cubic CmO2 (space group No. 225); r2SCAN; elastic stiffness constant C11 293 GPa; elastic stiffness constant C12 103 GPa; elastic stiffness constant C44 33.0 GPa
Rb2LiIrCl6 (space group I4/m); rMS-RPBEl (remark: doubtful); mean atomic volume 26.9 Å^3/atom
orthorhombic VWMo (space group No. 38); r2SCAN; average net Bader charge per V atom 0.73 e; average net Bader charge per W atom -0.49 e; average net Bader charge per Mo atom -0.24 e
monoclinic ZrMoO4 (space group No. 13); r2SCAN+rVV10; mean atomic volume 11.9 Å^3/atom
orthorhombic ordered Sr0.5Ca0.5Pd5 (space group No. 47); r2SCAN; real permittivity ε′ at 633 nm -10; imaginary part of the dielectric constant at a wavelength of 633 nm 18
R3c BiAlO3(11-20) on Pnma YAlO3(001); r2SCAN+rVV10 with HSE06 band edges; hole barrier from BiAlO3 into YAlO3 0.523 eV; electron barrier from YAlO3 into BiAlO3 -3.15 eV
trigonal Hg4Zn2Se5Te (space group No. 156); PBEsol; formation energy per atom -0.29 eV atom⁻¹
monoclinic Sr3MgSi2O8 (space group No. 15); r2SCAN; average self-force constant of Sr 117 N/m; average self-force constant of Mg 166 N/m; average self-force constant of Si 753 N/m; average self-force constant of O 266 N/m
Ag6(PF6)F6 (space group R-3); r2SCAN; mean Ag Bader volume 20.5 Å^3; mean P Bader volume 2.2 Å^3; mean F Bader volume 13.8 Å^3
ZrTi2Ni4As4 (space group Pm), electrons; HSE06 + SOC; absolute Seebeck coefficient S(T = 300 K) at doping level N = 1e+18 cm⁻³ 0 μV K⁻¹; absolute Seebeck coefficient S(T = 300 K) at doping level N = 1e+19 cm⁻³ -1 μV K⁻¹; absolute Seebeck coefficient S(T = 300 K) at doping level N = 1e+20 cm⁻³ -6 μV K⁻¹; absolute Seebeck coefficient S(T = 300 K) at doping level N = 1e+21 cm⁻³ -22 μV K⁻¹
NbTiMoS6 (space group P3m1), -1% biaxial strain in the (0001) plane; HSE06+D3(BJ); mean atomic volume 17.1 Å^3/atom
YNiHgGe2 (space group I-4m2), on the lattice of YNiHgSi2; HSE06; lowest Γ-point phonon frequency excluding acoustic modes (imaginary reported as negative) 39.00 cm-1
tetragonal Sc5CuIn4 (space group No. 123); r2SCAN; Sc 3d projected DOS at the Fermi level (states/eV per Sc atom) 0.88; Cu 3d projected DOS at the Fermi level (states/eV per Cu atom) 0.12; In 5s projected DOS at the Fermi level (states/eV per In atom) 0.023; In 5p projected DOS at the Fermi level (states/eV per In atom) 0.19
orthorhombic La2CuSn4 (space group No. 38); r2SCAN; nearest-neighbour Cu–Sn distance 2.54 Å; nearest-neighbour Sn–Sn distance 2.87 Å; nearest-neighbour La–Sn distance 3.34 Å
triclinic V2Te3 (space group No. 2); r2SCAN; occupation n_3d per V atom 3.8; centroid of the occupied V 3d PDOS (EF = 0) -1.51 eV; occupation n_5s per Te atom 1.8; centroid of the occupied Te 5s PDOS (EF = 0) -11.19 eV; occupation n_5p per Te atom 4.5; centroid of the occupied Te 5p PDOS (EF = 0) -2.83 eV
tetragonal In5Ga2Sb7 (space group No. 119), Bi-on-Sb substitution (site 3 of 4), substitution level 1/14; r2SCAN; ΔE_sub 0.39 eV
rhombohedral ordered Sr0.5Ca0.5 (space group No. 166); r2SCAN; near-Fermi-level density of states (DOS, window half-width ≈ 0.2 eV) 1.269 states/eV per atom; Fermi-surface average of vF 3.734 10⁵ m/s; intraband plasma frequency ωp (isotropic average) 3.922 eV; ωp (basal plane) 3.959 eV; Drude plasma frequency for light polarized along c 3.848 eV; ρ0λ averaged over transport directions 13.84 10⁻¹⁶ Ω m²
monoclinic MgYAg6 (space group No. 12), Pb-on-Ag substitution (next to 8 Ag, 3 Mg and 1 Y), 16.7% Pb-doped; PBEsol; near-Fermi-level density of states (DOS, window half-width ≈ 0.4 eV) 0.346 states/eV per atom
tetragonal V2CoC2 (space group No. 139), j: 0.4, double counting: fixed, bands: pbesol, kelvin: 600; PBEsol+DMFT at 600 K with J = 0.4 eV and a fixed double counting, paramagnetic; gap in the paramagnetic DMFT spectral function 0.0 eV; m*/m_DFT from DMFT 2.01; Sommerfeld coefficient γ per formula unit from DMFT 32.6 mJ/(mol K²); maximum single-axis long-lived local moment of the paramagnetic phase from DMFT 0.55 Bohr magnetons; largest unscreened (instantaneous) local moment along one axis within DMFT 1.67 Bohr magnetons
a-Al42.86O42.86N14.29, O self-interstitial, site average; HSE06 (remark: this method failed its lab check in oxides; a learned potential made the glass; the carrier often lies away from the defect); E(1−/2−) - E_VBM 1.87 eV; E_CBM - E(1−/2−) 2.70 eV; E(1+/2−) - E_VBM 1.91 eV; E_CBM - E(1+/2−) 2.66 eV
D023 MnPd3 (space group I4/mmm); r2SCAN; mean atomic volume 14.9 Å^3/atom; vs observed: volume 14.83 Å³/atom (diffraction)
triclinic SrGa2(P2O7)2 (space group No. 2), (112) surface, top layer half a plane of O, then O, from the bulk band edges; r2SCAN; CBM depth below vacuum 2.73 eV
monoclinic Li3Bi2NpSe6 (space group No. 12); r2SCAN; electron density-of-states effective mass 1.3 m_0; effective density of states in the conduction band at room temperature 3.8e+19 cm^-3; CB1–CB2 separation within the CBM spin channel 0.04 eV; valence-band hole effective mass 18 m_0; hole DOS effective mass 11 m_0; Nv at room temperature 8.6e+20 cm^-3
rhombohedral InRhF6 (space group No. 148); r2SCAN; modulus of rigidity 28.1 GPa; Young's modulus (Y) 68.4 GPa; transverse contraction ratio 0.22; volumetric mass density 5.27 g/cm³; bulk modulus −V(∂P/∂V) 36.8 GPa; universal anisotropic index 3.4
tetragonal LaBiCu2O2Te2 (space group No. 99); HSE06; mean atomic volume 20.0 Å^3/atom
hexagonal Ca2Au6Ge3 (space group No. 189); r2SCAN; Ca-site Vzz 1.15 ×10²¹ V/m²; calcium electric field gradient (EFG) asymmetry parameter 0.00; unsigned quadrupole coupling constant (QCC) of Ca 1.14 MHz; highest Ca NQR frequency 0.243 MHz
hexagonal LiBa4Ta3O12 (space group No. 186); r2SCANh; mean atomic volume 13.8 Å^3/atom; vs observed: volume 13.91 Å³/atom (diffraction)
cubic UCu4Au (space group No. 216); r2SCAN; plasma frequency 1.43 eV; rms band velocity at the Fermi level 1.60 ×10⁵ m/s; figure of merit ρ0λ 44.5 ×10⁻¹⁶ Ω m²
monoclinic SrCa2SnSe4 (space group No. 10); r2SCAN+rVV10; elastic stiffness constant C46 14.5 GPa
orthorhombic LaPdZn2 (space group No. 63); r2SCAN; bandwidth of hyperbolic dispersion 0.00 eV; avg. Im ε_inter for λ from 800 to 2500 nm 34
tetragonal Eu4Sb2O (space group No. 139), biaxial ε∥ = +0.8%, (001) plane; PBEsol; cell parameter a 4.804 Å; c lattice constant 16.41 Å; volumetric mass density 7.607 g/cm³; average nearest-neighbor distance 2.726 Å; minimum first-shell distance around O 2.402 Å; longest O–neighbour distance in the first coordination sphere 2.402 Å; vs observed: unstrained Eu4Sb2O (I4/mmm): a = 4.919, c = 17.124 Å
α-GaO(OH) (space group Pnma); G0W0 from r2SCAN; computed Eg^G₀W₀ 6.44 eV; vs observed: GaO(OH) (α, Pnma): optical gap 5.27 eV (direct allowed transition, sol-gel dip-coated film on quartz, UV-VIS absorption)